r2SCAN+U shifted to the HSE06 gap predicts that monoclinic Ag2FeSbO6 (space group P2_1/c, #14) has a calculated onset above band gap of 0.08 eV, an onset of direct absorption at 10 per μm of 1.70 eV, a direct absorption at 589 nm of 32 per μm and an efficiency of an ideal solar cell 0.5 μm thick by direct absorption of 27.7 %.

r2SCAN meta-GGA gives RbN (space group P4/nmm) (remark: the magnetic order is undecided) a net moment of 0.03 μB per atom.

r2SCAN meta-GGA gives orthorhombic Fe3Sn (space group Pmmn, #59) a density of 8.39 g/cm³.

r2SCAN meta-GGA gives monoclinic YSc2HfAs4 (space group P2/m, #10) an electrons per atom (filled shells, Y 4d) of 2.1, an electrons per atom (filled shells, Sc 3d) of 1.8, a band centre from the Fermi level (filled shells, Sc 3d) of -2.98 eV, an electrons per atom (filled shells, Hf 5d) of 2.8, an electrons per atom (filled shells, As 4s) of 1.5 and a band centre from the Fermi level (filled shells, As 4s) of -11.38 eV.

r2SCAN+rVV10 predicts that monoclinic Pt2TiS6 (space group C2/m, #12) has an energy of formation of -0.75 eV per atom.

r2SCAN meta-GGA predicts that monoclinic La5Cu2Ag5 (space group C2/m, #12) has a field gradient Vzz (Cu) of 5.26 ×10²¹ V/m², a field gradient's asymmetry (Cu) of 0.55, a quadrupole coupling size (Cu) of 28.0 MHz and a highest NQR line (Cu) of 14.7 MHz.

r2SCAN+rVV10 predicts that rhombohedral KNa2GdBr6 (space group R3, #146) has an other spins edge below the valence band top of 0.10 eV and an other spins edge above the conduction band bottom of 1.17 eV.

r2SCAN+U gives trigonal Sr3AlV2O9 (space group P-3m1, #164) an absorption of a small sphere in water (400 to 700 nm) of 5.3 μm²/μm³ and an absorption of a small sphere in water (700 to 1350 nm) of 3.2 μm²/μm³.

Boltzmann equation in PET-OMat, on a structure that the potential relaxed and DFT didn't gives tetragonal Mg4VO5 (space group I4/m, #87) (temperature: 300) (remark: without scattering by spins) a mean lattice thermal conductivity at 300 K by the Boltzmann equation in a learned potential of 22.33 W/(m K), a lattice thermal conductivity in its best direction at 300 K by the Boltzmann equation in a learned potential of 24.07 W/(m K), a lattice thermal conductivity in its worst direction at 300 K by the Boltzmann equation in a learned potential of 21.46 W/(m K), a ratio of the best direction's lattice thermal conductivity to the worst's at 300 K by the Boltzmann equation in a learned potential of 1.12, a mean lattice thermal conductivity with one isotope of each element at 300 K by the Boltzmann equation in a learned potential of 23.14 W/(m K) and a lattice thermal conductivity along a at 300 K by the Boltzmann equation in a learned potential of 21.46 W/(m K).

PET-MAD-S 1.6 (machine-learned potential) gives orthorhombic MgGa2SnN4 (space group Pmm2, #25) a lowest optical phonon at the zone centre (negative if imaginary) of 134.2 cm⁻¹.

r2SCAN+rVV10 predicts that orthorhombic CsYMgTe3 (space group Cmcm, #63) has a density of 4.69 g/cm³, an energy above competing phases of -10 meV/atom and a cohesive energy of 3.88 eV/atom.

r2SCAN+rVV10 gives orthorhombic NbAsPCl13 (space group Cmc2_1, #36) a nearest neighbours (P–Cl) of 1.95 Å, a nearest neighbours (As–Cl) of 2.19 Å and a nearest neighbours (Nb–Cl) of 2.35 Å.

r2SCAN+D3(BJ)-ATM gives monoclinic benzene (C6H6) (biaxial ε_∥ = -1.5%, (001) plane) a volume of 9.2 Å³ per atom. Experimentally, unstrained C6H6 (P21/c) has a volume of 8.51 Å³/atom (296 K, diffraction).

r2SCAN meta-GGA predicts that orthorhombic Pd8InGe2 (space group Immm, #71) has a field gradient Vzz (In) of 2.81 ×10²¹ V/m², a field gradient's asymmetry (In) of 0.38, a quadrupole coupling size (In) of 52.4 MHz, a highest NQR line (In) of 8.62 MHz, a field gradient Vzz (Ge) of 4.65 ×10²¹ V/m² and a field gradient's asymmetry (Ge) of 0.30.

r2SCAN meta-GGA predicts that monoclinic Ag3Zn2F8 (space group C2/m, #12) has a bulk over shear modulus of 2.70, a longitudinal sound speed of 2.86 km/s, a transverse sound speed of 1.43 km/s, a mean sound speed of 1.60 km/s, a Debye temperature of 196 K and a minimum lattice thermal conductivity of 0.54 W/(m K).

PBEsol+DMFT predicts that monoclinic Hf2Ti2N3(001) surface (space group C2/m, #12) (film 5.1 angstroms in thickness) has a largest lasting moment of a d shell in the paramagnet of 0.214 μB, a largest instantaneous moment of a d shell of 1.492 μB and a mass enhancement of the quasiparticles of 1.169.

r2SCAN+rVV10 gives triclinic C2H9N4O5P (space group P-1, #2) a bulk modulus of 21 GPa.

HSE06 hybrid DFT predicts that rhombohedral MgCd3S4 (space group R3m, #160) (biaxial ε_∥ = -3%, (10-10) plane) has a volume of 24.1 Å³ per atom.

r2SCAN+rVV10 gives Ca(111) (Fm-3m) on LaSn3(111) (Pm-3m) a work of separation of 1.46 J/m², a shortest distance across of 3.17 Å and a contact potential of -0.565 eV.

r2SCAN meta-GGA gives the 119Sn Mössbauer spectrum of orthorhombic Mg8RuSn2 (space group Immm, #71) an isomer shift against CaSnO3 or SnO2 (Sn) of 1.99 mm/s, a quadrupole splitting (Sn) of 0.61 mm/s, a field gradient Vzz (Sn) of -7.27 ×10²¹ V/m² and a field gradient's asymmetry (Sn) of 0.20.

r2SCAN meta-GGA predicts that monoclinic Hf2Mn3Si (space group C2/m, #12) has a shear modulus of 105 GPa, a Young's modulus of 238 GPa, a Poisson ratio of 0.14, a density of 10.1 g/cm³, a hydrostatic bulk modulus of 110 GPa and a universal anisotropy index of 0.06.

r2SCANh gives RaMoF6 (space group R-3m) (+1% biaxial strain in the (11-20) plane) a calculated band gap of 1.66 eV.

HISS predicts that monoclinic Ag5F6(010) surface (space group C2/m, #12) (film 9.7 angstroms in thickness) has a density of states within about 0.2 eV of the Fermi level of 0.335 states/eV per atom.

r2SCAN meta-GGA gives tetragonal AgBiF4 (space group P4/mmm, #123) a rms displacement along one axis at 0 K (Ag) of 0.046 Å, a rms displacement along one axis at 0 K (Bi) of 0.034 Å and a rms displacement along one axis at 0 K (F) of 0.069 Å.

r2SCAN+rVV10 with HSE06 band edges gives Cd on In's site in zinc-blende InAs (space group F-43m) a transition level above valence band (0/-1) of 0.02 eV and a transition level below conduction band (0/-1) of 0.40 eV. In the lab, InAs (F-43m) shows a defect level above the valence band of 11 meV (for Cd, acceptor) and a defect level above the valence band of 20 meV, or 0.02 eV (for Cd, acceptor).

r2SCAN meta-GGA gives orthorhombic NiInGa2 (space group Cmcm, #63) an energy of formation of -0.17 eV per atom.

DFT (PBEsol) predicts that rhombohedral In3O2 (space group R-3m, #166) has a lowest optical phonon at the zone centre (negative if imaginary) of -46.70 cm⁻¹.

r2SCAN meta-GGA gives tetragonal Ti2Pd2GaSb (space group I-42d, #122) an energy of formation of -0.65 eV per atom.

r2SCAN+U gives CaMoO3 (space group P21/c) a net moment of 0.00 μB per atom.

r2SCAN shifted to the HSE06 gap with spin–orbit coupling gives orthorhombic Tl2SnI4 (space group Cmmm, #65) a refractive index at long wavelengths of 2.41, an electronic permittivity of 5.81, a refractive index at 589 nm of 2.69, a birefringence at long wavelengths of 0.020, a birefringence at 589 nm of 0.046 and an onset of direct absorption at 1 per μm of 2.46 eV.

SevenNet-0 (machine-learned potential) predicts that tetragonal SrCuAsF (space group P4/nmm, #129) has an energy of formation of -1.74 eV per atom.

DFT (PBEsol) gives YCdCu (space group I4mm) an energy of formation of -0.17 eV per atom.